r2SCAN gives half-Heusler VFeSb an average volume per atom of 16.7 Å³ per atom.

mBEEF predicts that Cs2K2Mg4SbAs3 (I4mm) (-0.75% biaxial strain in the (001) plane) has an average volume per atom of 31.0 Å³ per atom.

HISS gives Sc4S (R-3m) (at 1 GPa) an average volume per atom of 22.6 Å³ per atom.

r2SCAN gives HfTiNi2Cu2In2 (P-4m2) (P-4m2 configuration, 33% heteroatomic pairs) an average volume per atom of 15.6 Å³ per atom.

r2SCAN+rVV10 predicts that Ag2HgICl3 (Cm) has an average volume per atom of 25.6 Å³ per atom.

r2SCAN predicts that BaSi7P10 (P1) (+0.8% biaxial strain in the (001) plane) has an average volume per atom of 20.9 Å³ per atom.

LDA gives C54 TiSi2 (Fddd) ((001) in-plane biaxial strain of -3.6%) an average volume per atom of 12.7 Å³ per atom. As measured, unstrained TiSi2 (Fddd) has a volume of 14.14 Å³/atom (diffraction).

SCAN+rVV10 predicts that RbKMgH4 (I4mm) (at 15 GPa) has an average volume per atom of 11.7 Å³ per atom.

r2SCAN+rVV10 predicts that Au2P11 (C2/m) (treated as non-magnetic) has an average volume per atom of 20.0 Å³ per atom.

r2SCAN predicts that Na2CaGeCl6 (R3) (P = 2 GPa) has an average volume per atom of 24.2 Å³ per atom.

r2SCAN+rVV10 predicts that V2WSe6 (C2/m) has an average volume per atom of 20.8 Å³ per atom.

rigid-ion Morse (force field) gives SrCa2O3 (P-3m1) an average volume per atom of 14.6 Å³ per atom.

rVV10 predicts that SO3 (P2_1/c) ((001) in-plane biaxial strain of +2.25%) has an average volume per atom of 13.6 Å³ per atom. When unstrained SO3 (P21/c) is measured, the volume is 13.78 Å³/atom (diffraction).

LDA gives β-pyrochlore CsOs2O6 an average volume per atom of 14.1 Å³ per atom.

PET-OMAD-S (machine-learned potential) predicts that ZrTaTiSi6 (P2) has an average volume per atom of 14.8 Å³ per atom.

r2SCAN+U predicts that GdCrF6 (R-3) has an average volume per atom of 15.2 Å³ per atom.